Simulation summary

In experiments on CuInTe2 (I-42d), the Young's modulus is 64 GPa (chalcopyrite, ultrasound). CuInTe2 (copper indium telluride) (I-42d) was studied in PBEsol, where its shear modulus (Hill average) equals 20.83 GPa, its Young's modulus (Hill average) equals 54.96 GPa, its elastic constant C11 equals 68.12 GPa, its elastic constant C12 equals 42.42 GPa, its elastic constant C13 equals 41.74 GPa and its elastic constant C33 equals 67.44 GPa.
Experiment gives GaAs (F-43m) a shear modulus of 46.6 GPa, a Young's modulus of 116 GPa and a Poisson's ratio of 0.25. rock-salt GaAs (Fm-3m) was studied in MACE-MPA-0 (machine-learned potential), where its shear modulus (Hill average) equals 35.42 GPa, its Young's modulus (Hill average) equals 91.73 GPa, its elastic constant C11 equals 156.1 GPa, its elastic constant C12 equals 33.64 GPa, its elastic constant C44 equals 24.14 GPa and its Poisson's ratio (Hill average) equals 0.295.
In experiments on TiC (Fm-3m), the shear modulus is 186 GPa (single crystal, 298 K, carbon-deficient, C/Ti 0.91). In experiments on TiC (fcc, Fm-3m), the Young's modulus is 450 GPa. Within MACE-MPA-0 (machine-learned potential), TiC (titanium carbide) (P63/mmc) is found to have a shear modulus (Hill average) of 95.22 GPa, a Young's modulus (Hill average) of 242.3 GPa, an elastic constant C11 of 260.1 GPa, an elastic constant C12 of 173.8 GPa, an elastic constant C13 of 63.69 GPa and an elastic constant C33 of 484.0 GPa.
As measured, SiO2 (amorphous) has a Poisson's ratio of 0.17 (glass) and a longitudinal speed of sound of 5968 m/s (293 K, fused silica). As measured, SiO2 (amorphous, fused quartz) has a shear modulus of 31 GPa (293 K). As measured, SiO2 (amorphous, fused silica) has a Young's modulus of 72 GPa (298 K). β-cristobalite silica (I-42d) was studied in PBEsol, where its shear modulus (Hill average) equals 29.29 GPa, its Young's modulus (Hill average) equals 62.01 GPa, its energy relative to the rutile structure equals -62.66 meV/atom, its Poisson's ratio (Hill average) equals 0.059 and its longitudinal speed of sound in a polycrystal equals 5.331 km/s.
GaIn3Sb4 (P-43m) was studied in PET-OMAD-S (machine-learned potential), where its shear modulus (Hill average) equals 21.17 GPa, its Young's modulus (Hill average) equals 54.45 GPa, its highest zone-centre vibration of the computed cell equals 190.8 cm⁻¹, its energy of mixing from GaSb and InSb in the F-43m structure equals 9.702 meV/atom, its Poisson's ratio (Hill average) equals 0.286 and its Vickers hardness (empirical estimate) equals 3.197 GPa.
Within PET-OMAD-S (machine-learned potential), WVSi4 (P4/mmm) is found to have a shear modulus (Hill average) of 152.7 GPa, a Young's modulus (Hill average) of 363.0 GPa, an elastic constant C11 of 329.7 GPa, an elastic constant C12 of 134.6 GPa, an elastic constant C13 of 93.15 GPa and an elastic constant C33 of 454.6 GPa.
Within PET-MAD-S 1.6+D3(BJ) (machine-learned potential), Al3As2P (P3m1) is found to have a shear modulus (Hill average) of 42.28 GPa, a Young's modulus (Hill average) of 106.4 GPa, an elastic constant C11 of 138.4 GPa, an elastic constant C12 of 45.27 GPa, an elastic constant C13 of 36.26 GPa and an elastic constant C33 of 149.0 GPa.
Experiment gives HfTa4C5 (Fm-3m) a Young's modulus of 459 GPa (ceramic, hot-pressed, 6.6% porosity). Within PET-OMAD-S (machine-learned potential), HfTa4C5 (tetratantalum hafnium pentacarbide) (C2/m) is found to have a shear modulus (Hill average) of 160.6 GPa and a Young's modulus (Hill average) of 406.8 GPa.
antifluorite Na2S (Fm-3m) (-2% biaxial strain in the (001) plane) was studied in PBEsol, where its shear modulus (Hill average) equals 18.93 GPa, its Young's modulus (Hill average) equals 47.78 GPa, its energy relative to the unstrained cell equals 4.032 meV/atom, its mean in-plane stress, positive in tension equals -1.308 GPa and its Poisson's ratio (Hill average) equals 0.262.
Ir3Si (Pm-3m) was studied in MACE-MPA-0 (machine-learned potential), where its shear modulus (Hill average) equals 125.9 GPa, its Young's modulus (Hill average) equals 336.3 GPa, its elastic constant C11 equals 473.5 GPa, its elastic constant C12 equals 275.3 GPa, its elastic constant C44 equals 147.7 GPa and its Poisson's ratio (Hill average) equals 0.336.
Al4P3As (P-4m2) was studied in GFN1-xTB (tight binding), where its shear modulus (Hill average) equals 35.47 GPa, its Young's modulus (Hill average) equals 90.93 GPa, its elastic constant C11 equals 124.8 GPa, its elastic constant C12 equals 29.93 GPa, its elastic constant C13 equals 53.92 GPa and its elastic constant C33 equals 100.2 GPa.
As measured, HgSe (F-43m) at ambient pressure has a shear modulus of 14.8 GPa (isotropic average of measured elastic constants), a C11 of 69 GPa (0 K, 10 MHz ultrasonic pulse-echo), a C12 of 46.4 GPa (ultrasonic) and a Poisson's ratio of 0.361 (isotropic average of measured elastic constants). As measured, HgSe (zinc blende, F-43m) at ambient pressure has a C44 of 22.7 GPa (292 K, ultrasound). Within PBEsol, tiemannite (mercury selenide) (at 4 GPa) is found to have a shear modulus (Hill average) of 11.20 GPa, a Young's modulus (Hill average) of 31.91 GPa, an elastic constant C11 of 77.85 GPa, an elastic constant C12 of 67.16 GPa, an elastic constant C44 of 18.28 GPa and a Poisson's ratio (Hill average) of 0.425.
Within PET-MAD-S 1.6 (machine-learned potential), In2Na (P63/mmc) is found to have a shear modulus (Hill average) of 19.62 GPa, a Young's modulus (Hill average) of 48.94 GPa, an elastic constant C11 of 75.69 GPa, an elastic constant C12 of 19.45 GPa, an elastic constant C13 of 18.58 GPa and an elastic constant C33 of 39.38 GPa.
PdCo3 (R-3m) was studied in EAM (force field), where its shear modulus (Hill average) equals 59.46 GPa, its Young's modulus (Hill average) equals 160.4 GPa, its elastic constant C11 equals 275.9 GPa, its elastic constant C12 equals 135.3 GPa, its elastic constant C13 equals 117.8 GPa and its elastic constant C33 equals 297.8 GPa.
Experiment gives BP (F-43m) a shear modulus of 136 GPa and a Young's modulus of 324 GPa. wurtzite boron phosphide was studied in LDA, where its shear modulus (Hill average) equals 168.3 GPa, its Young's modulus (Hill average) equals 382.5 GPa, its elastic constant C11 equals 425.1 GPa, its elastic constant C12 equals 65.71 GPa and its elastic constant C13 equals 29.15 GPa.
CoAl5 (P2/m) was studied in EAM (force field), where its shear modulus (Hill average) equals 40.23 GPa, its Young's modulus (Hill average) equals 105.3 GPa, its Poisson's ratio (Hill average) equals 0.309, its longitudinal speed of sound in a polycrystal equals 6.500 km/s, its transverse speed of sound in a polycrystal equals 3.419 km/s and its elastic Debye temperature equals 455.7 K.
Within PET-OMat-S (machine-learned potential), TiY2Ge2 (P4/mbm) is found to have a shear modulus (Hill average) of 53.58 GPa, a Young's modulus (Hill average) of 132.8 GPa, an elastic constant C11 of 148.8 GPa, an elastic constant C12 of 46.04 GPa, an elastic constant C13 of 58.86 GPa and an elastic constant C33 of 139.6 GPa.
Experiment gives Pb (Fm-3m) a shear modulus of 5.5 GPa (typical value), a Young's modulus of 16 GPa (thin rod), a C11 of 50 GPa (cubic, single crystal, 298 K, adiabatic), a C12 of 39 GPa (single crystal, 300 K), a C44 of 14 GPa (fcc, single crystal) and a Poisson's ratio of 0.44 (polycrystal, 295 K). Pb (lead) (Fm-3m) was studied in PBE, where its shear modulus (Hill average) equals 10.29 GPa, its Young's modulus (Hill average) equals 28.42 GPa, its elastic constant C11 equals 46.83 GPa, its elastic constant C12 equals 35.98 GPa, its elastic constant C44 equals 15.78 GPa and its Poisson's ratio (Hill average) equals 0.380.
Within PBE+D3(BJ), B2NP (Cm) (-0.75% uniaxial strain parallel to [010]) is found to have a shear modulus (Hill average) of 108.5 GPa, a Young's modulus (Hill average) of 274.6 GPa, an energy relative to the unstrained cell of 0.889 meV/atom, a uniaxial stress, positive in tension of -3.682 GPa and a Poisson's ratio (Hill average) of 0.265.
MoVN2 (Imm2) was studied in PET-MAD-S 1.6 (machine-learned potential), where its shear modulus (Hill average) equals 182.6 GPa, its Young's modulus (Hill average) equals 449.3 GPa, its Poisson's ratio (Hill average) equals 0.231, its longitudinal speed of sound in a polycrystal equals 8.184 km/s, its transverse speed of sound in a polycrystal equals 4.843 km/s and its elastic Debye temperature equals 758.7 K.
ZrHf3N4 (P-6m2) was studied in SevenNet-0 (machine-learned potential), where its shear modulus (Hill average) equals 107.6 GPa, its Young's modulus (Hill average) equals 284.5 GPa, its elastic constant C11 equals 392.9 GPa, its elastic constant C12 equals 197.1 GPa, its elastic constant C13 equals 182.0 GPa and its elastic constant C33 equals 500.0 GPa.
Experiment gives InN (P63mc) a C12 of 104 GPa (298 K). Experiment gives InN (P63mc) a C11 of 225 GPa (film, grazing-incidence inelastic x-ray scattering), a C13 of 108 GPa (film, grazing-incidence inelastic x-ray scattering) and a C33 of 265 GPa (film, grazing-incidence inelastic x-ray scattering). wurtzite InN (P63mc) was studied in PBEsol, where its shear modulus (Hill average) equals 53.95 GPa, its Young's modulus (Hill average) equals 142.8 GPa, its elastic constant C11 equals 214.3 GPa, its elastic constant C12 equals 106.3 GPa, its elastic constant C13 equals 88.13 GPa and its elastic constant C33 equals 221.5 GPa.
AgRb3Cl4 (Pm-3m) was studied in PBEsol, where its shear modulus (Hill average) equals 9.21 GPa, its Young's modulus (Hill average) equals 24.12 GPa, its highest zone-centre vibration of the computed cell equals 167.3 cm⁻¹, its Poisson's ratio (Hill average) equals 0.310, its longitudinal speed of sound in a polycrystal equals 3.140 km/s and its transverse speed of sound in a polycrystal equals 1.647 km/s.
Within PET-OMAD-S (machine-learned potential), antifluorite Na2Se (Fm-3m) is found to have a shear modulus (Hill average) of 13.86 GPa, a Young's modulus (Hill average) of 34.69 GPa, an elastic constant C11 of 42.26 GPa, an elastic constant C12 of 13.82 GPa, an elastic constant C44 of 13.62 GPa and a highest zone-centre vibration of the computed cell of 217.9 cm⁻¹.
Within PET-OMat-S (machine-learned potential), Co3FeTi4 (Im-3m) is found to have a shear modulus (Hill average) of 65.23 GPa, a Young's modulus (Hill average) of 172.1 GPa, a highest zone-centre vibration of the computed cell of 288.5 cm⁻¹, an energy of mixing from TiFe and TiCo in the Pm-3m structure of 2.214 meV/atom, a Poisson's ratio (Hill average) of 0.319 and a longitudinal speed of sound in a polycrystal of 6.051 km/s.
Within PBEsol, SiGe (Pmma) (-1% biaxial strain in the (001) plane) is found to have a shear modulus (Hill average) of 56.83 GPa, a Young's modulus (Hill average) of 139.6 GPa, an energy relative to the unstrained cell of 2.061 meV/atom, a mean in-plane stress, positive in tension of -1.555 GPa and a Poisson's ratio (Hill average) of 0.229.
CuAu-I AlGaAs2 was studied in PBEsol, where its shear modulus (Hill average) equals 41.21 GPa, its Young's modulus (Hill average) equals 103.5 GPa, its Poisson's ratio (Hill average) equals 0.256, its Vickers hardness (empirical estimate) equals 6.223 GPa and its longitudinal speed of sound in a polycrystal equals 5.286 km/s.
Measurements on K (Im-3m) find a Young's modulus of 3.4 GPa. Measurements on K (bcc, Im-3m) find a shear modulus of 1.3 GPa and a Poisson's ratio of 0.35 (298 K, annealed). Within PET-OMAD-S (machine-learned potential), fcc potassium is found to have a shear modulus (Hill average) of 1.10 GPa, a Young's modulus (Hill average) of 2.95 GPa, an elastic constant C11 of 3.61 GPa, an elastic constant C12 of 2.99 GPa, an elastic constant C44 of 2.38 GPa and a Poisson's ratio (Hill average) of 0.346.
Within PET-OMAD-S (machine-learned potential), Y3Mg2Tl (P-3m1) is found to have a shear modulus (Hill average) of 20.22 GPa, a Young's modulus (Hill average) of 52.98 GPa, a highest zone-centre vibration of the computed cell of 221.8 cm⁻¹, an energy of mixing from YTl and YMg in the Pm-3m structure of -25.66 meV/atom, a Poisson's ratio (Hill average) of 0.310 and a longitudinal speed of sound in a polycrystal of 3.658 km/s.
Within SevenNet-0 (machine-learned potential), WCo2Al (P4/mmm) is found to have a shear modulus (Hill average) of 51.55 GPa, a Young's modulus (Hill average) of 143.9 GPa, an elastic constant C11 of 239.2 GPa, an elastic constant C12 of 204.6 GPa, an elastic constant C13 of 227.6 GPa and an elastic constant C33 of 328.1 GPa.
TiSiC2 (P-4m2) was studied in PET-OMat-S (machine-learned potential), where its shear modulus (Hill average) equals 49.49 GPa, its Young's modulus (Hill average) equals 135.5 GPa, its elastic constant C11 equals 327.6 GPa, its elastic constant C12 equals 50.22 GPa, its elastic constant C13 equals 128.7 GPa and its elastic constant C33 equals 286.9 GPa.
MgCaGe2O6 (R-3) was studied in PBEsol, where its shear modulus (Hill average) equals 63.32 GPa, its Young's modulus (Hill average) equals 160.1 GPa, its elastic constant C11 equals 287.5 GPa, its elastic constant C12 equals 84.81 GPa and its elastic constant C13 equals 35.57 GPa.